{"formula": "Fe3P (tetragonal Ni3P-type, I-4, Z = 8, powder, 300 K, X-ray diffraction)", "source": "measured", "cell volume V [Å³]": 369.9}
{"formula": "Ca3SnH2 (Cmcm, Z = 4, 296 K, diffraction)", "source": "measured", "cell volume V [Å³]": 526.3}
{"formula": "B3H9C2N4Cl2 (P-1, Z = 4, 173 K, diffraction)", "source": "measured", "cell volume V [Å³]": 905.6}
{"formula": "TbNiGe2 (Cmcm, 16 atoms per cell, 295 K, neutron powder diffraction)", "source": "measured", "cell volume V [Å³]": 278.5}
{"formula": "NiSe2 (C2, Pa-3, Z = 4)", "source": "measured", "cell volume V [Å³]": 213.1}
{"formula": "Rb2Se (Fm-3m, 12 atoms per cell, diffraction)", "source": "measured", "cell volume V [Å³]": 515.7}
{"formula": "Nb3Sn (Pm-3n, 8 atoms per cell, powder, 288 K, pulverized single crystal, X-ray diffraction)", "source": "measured", "cell volume V [Å³]": 148.1}
{"formula": "H6C5N3ClO (Pnma, Z = 4, 293 K, diffraction)", "source": "measured", "cell volume V [Å³]": 689.3}
{"formula": "Nd3NbO7 (Cmcm, 44 atoms per cell, diffraction)", "source": "measured", "cell volume V [Å³]": 625}
{"formula": "PrO (rock salt, Fm-3m, 8 atoms per cell, phase prepared at high pressure)", "source": "measured", "cell volume V [Å³]": 127.3}
{"formula": "Sm2InGe2 (P4/mbm, Z = 2, single crystal, 120 K, single-crystal X-ray diffraction)", "source": "measured", "cell volume V [Å³]": 232.3}
{"formula": "BaFe2(PO4)2 (R-3, hexagonal axes, Z = 3, powder XRD)", "source": "measured", "cell volume V [Å³]": 479.8}
{"formula": "Zr2Na(PO4)3 (rhombohedral, R-3c, hexagonal axes, 108 atoms per cell)", "source": "measured", "cell volume V [Å³]": 1516}
{"formula": "ErFe2Ge2 (ThCr2Si2 type, I4/mmm, 10 atoms per cell, powder, X-ray diffraction)", "source": "measured", "cell volume V [Å³]": 161.7}
{"formula": "Pu5Si3 (I4/mcm, 32 atoms per cell, diffraction)", "source": "measured", "cell volume V [Å³]": 709.1}
{"formula": "CaFe2As2 (tetragonal ThCr2Si2-type, I4/mmm, Z = 2, single crystal, 300 K, single-crystal neutron diffraction)", "source": "measured", "cell volume V [Å³]": 176.6}
{"formula": "C6H4O5N2 (Pna21, Z = 4, 20 K, diffraction)", "source": "measured", "cell volume V [Å³]": 684.3}
{"formula": "CuP2H4O4 (Pbca, 44 atoms per cell, 270 K, diffraction)", "source": "measured", "cell volume V [Å³]": 476.3}
{"formula": "La4FeSb2Se10 (Pbcm, 68 atoms per cell, 293 K, diffraction)", "source": "measured", "cell volume V [Å³]": 1713}
{"formula": "Ba2CoO4 (Pnma, 28 atoms per cell, diffraction)", "source": "measured", "cell volume V [Å³]": 462.6}
{"formula": "CaAl2Ge2 (P-3m1, 5 atoms per cell, powder, X-ray diffraction)", "source": "measured", "cell volume V [Å³]": 108.3}
{"formula": "Na2C12O7N2H16S2Br2 (C2, 86 atoms per cell, 293 K, diffraction)", "source": "measured", "cell volume V [Å³]": 1025}
{"formula": "EuO (NaCl type, Fm-3m, 8 atoms per cell, 298 K)", "source": "measured", "cell volume V [Å³]": 135.8}
{"formula": "K3Fe3P4H2O17 (Pnna, Z = 4, 293 K, diffraction)", "source": "measured", "cell volume V [Å³]": 1457}